| Compound | Space group | System | experimental value | Theory | Remark | Result |
|---|---|---|---|---|---|---|
| L12 LiAl₃ | - | - | - | PBEsol | - | bulk modulus B 67 GPa |
| TaSeS | P6₃mc | - | - | r2SCAN | - | D_calc 7.37 g/cc; formation energy with respect to competing phases 2 meV/atom; energy of cohesion 5.55 eV per atom; total DOS at the Fermi energy 0.49 per eV per atom |
| BiCl₃ | P2₁/m | - | BiCl3 (Pna21): density 4.75 g/cm³ (printed as specific gravity) | r2SCAN+D4 | - | D_calc 5.04 g/cc; formation energy with respect to competing phases -263 meV/atom |
| Ga2AlPSb2 | I-4m2 | - | - | PBEsol | - | volume per atom 26 A^3/atom |
| HfNbVTiO₈ | Pmmm | - | - | PBEsol | - | DOS within ~0.4 eV of E_F 0.386 states/eV per atom; spin polarization P close to the Fermi level 70.17 %; maximum local spin moment 1.158 Bohr magnetons |
| CuHgSI | Pna2₁ | - | - | r2SCAN+rVV10 | - | m*_DOS,e 0.25 m_0; m*_e along the lightest axis 0.20 m_0; effective electron mass m_n* in the direction of largest mass 0.32 m_0; splitting between the lowest and next conduction bands at the conduction band minimum 1.05 eV; hole density-of-states effective mass 1.71 m_0; hole effective mass in the lightest direction 0.75 m_0 |
| Na₂MnSbCl | P4/nmm | - | - | r2SCAN+rVV10 | - | total magnetic moment per atom 0.0 μ_B/atom |
| GeO2, doped with 10^18 cm⁻³ Ga, grown at 1300 °C with anion share 1 and 10^0 bar of hydrogen, annealed at 1300 °C | - | - | - | VASP (PBEsol with hybrid band edges) | hydrogen from H2 or its compound with the anion, whichever gives it the lower chemical potential | E_A − E_V 0.178 eV |
| La₆CdPb | Fm-3m | - | - | r2SCAN | - | volume per atom 33 A^3/atom |
| MnBrCl | C2/m | - | - | r2SCAN+rVV10 | - | exfoliation energy (E_exf) 12.3 meV/Å^2 |
| BiSn3Se4Br | Cm | - | - | r2SCAN+rVV10 | without LO-TO splitting | highest Γ-point phonon frequency 167 cm⁻¹ |
| Mg₄Cd₂In₂Te | I4/mmm | - | - | r2SCAN, for the best-conducting or the mean polarisation | - | lowest plasmon energy ħω_p (highest-conductivity or averaged polarization) 11.79 eV |
| InIrS₃ | R-3 | no spin | - | r2SCAN | - | computed band gap 1.1 eV |
| double perovskite Ba₂ScTaO₆ | - | - | band gap 4.66 eV (powder, diffuse reflectance) | HSE06 | - | computed band gap 4.7 eV |
| AlB₂P₂As | I-4m2 | +1% uniaxial strain along [001] | - | GW (G0W0 from PBE) | - | computed band gap 1.1 eV |
| inverse Heusler Fe₂RhSi | - | - | - | PBE | - | heat of formation -0.4 eV per atom |
| BaAl₂O₄ | I-4 | - | BaAl2O4 (P63): density 3.99 g/cm³ | r2SCAN | - | D_calc 3.80 g/cc; formation energy with respect to competing phases 55 meV/atom; energy of cohesion 6.21 eV per atom |
| Fe₄NiP | Cmmm | - | - | r2SCAN | - | D_calc 7.67 g/cc; formation energy with respect to competing phases 128 meV/atom; energy of cohesion 4.55 eV per atom; total DOS at the Fermi energy 0.53 per eV per atom |
| calcite-type VBO3 | R-3c | - | net moment 0.362 μB/atom (from static magnetisation) | r2SCAN+rVV10 | - | site magnetic moment (max.) 1.59 Bohr magnetons; magnetization 0.53 T; energy advantage of parallel spin alignment over the best alternative arrangement 11 meV per magnetic atom |
| MgV₄O₅ | I4/m | - | - | r2SCAN+U | - | site magnetic moment (max.) 2.18 Bohr magnetons; magnetization 0.00 T; energy advantage of parallel spin alignment over the best alternative arrangement -296 meV per magnetic atom |
| Ti₂Rh₆B | Fm-3m | - | - | r2SCAN, from the Fermi surface | - | mean free-carrier plasma frequency ω_pl 4.57 eV |
| TiSiC₂ | P3m1 | (11-20) surface plane, 9.7 Å film | - | MS2 | - | E_vac − E_VBM 4.3 eV |
| Ba2AcN2Cl | Cm | - | - | r2SCAN+rVV10 | - | static dielectric constant 72 |
| NiMnI₂ | R3m | - | - | r2SCAN+rVV10 | - | D_calc 5.96 g/cc; formation energy with respect to competing phases 290 meV/atom; energy of cohesion 3.14 eV per atom |
| ZnNi(CN)₄ | I-4m2 | - | - | HSE06 | - | computed direct gap E_g^dir 4.31 eV |
| LaY₃O₆ | R3 | - | - | PBE | - | heat of formation -3.5 eV per atom |
| O3-NaScO₂ | R-3m | +2% biaxial strain in the (0001) plane | - | PBEsol | - | lowest zone-center optical phonon frequency (negative if imaginary) 160.0 cm⁻¹; mean κ_lat (T = 300 K) 8.674 W/m·K; phonon thermal conductivity perpendicular to the c-axis at 300 K 10.74 W/m·K; orientation-averaged phonon thermal conductivity at 300 K for isotopically pure material 8.677 W/m·K |
| CSi₃ | P-4m2 | +2.25% shear strain between [100] and [001] | - | GFN1-xTB (tight binding) | - | DOS within ~0.2 eV of E_F 0.103 states/eV per atom; energy difference ΔE with respect to the unstrained lattice 2.298 meV/atom; shearing stress (τ) 2.009 GPa |
| NaZn4P3 | P4/mmm | - | - | r2SCAN, of the electrons alone, at long wavelengths | - | birefringence Δn 0.407; refractive index (RI) 3.073 |
| Ga₄Al₂P₅Sb | Pm | - | - | PBEsol | without LO-TO splitting | highest Γ-point phonon frequency 443 cm⁻¹ |
| Pb₆S₅Se | P-3m1 | +4.5% biaxial strain in the (0001) plane, other dimensions held | - | r2SCAN | - | computed band gap 0.8 eV |
| RbMg₃Co₂Tl₆ | P6/mmm | - | - | r2SCAN | - | heat of formation 0.1 eV per atom |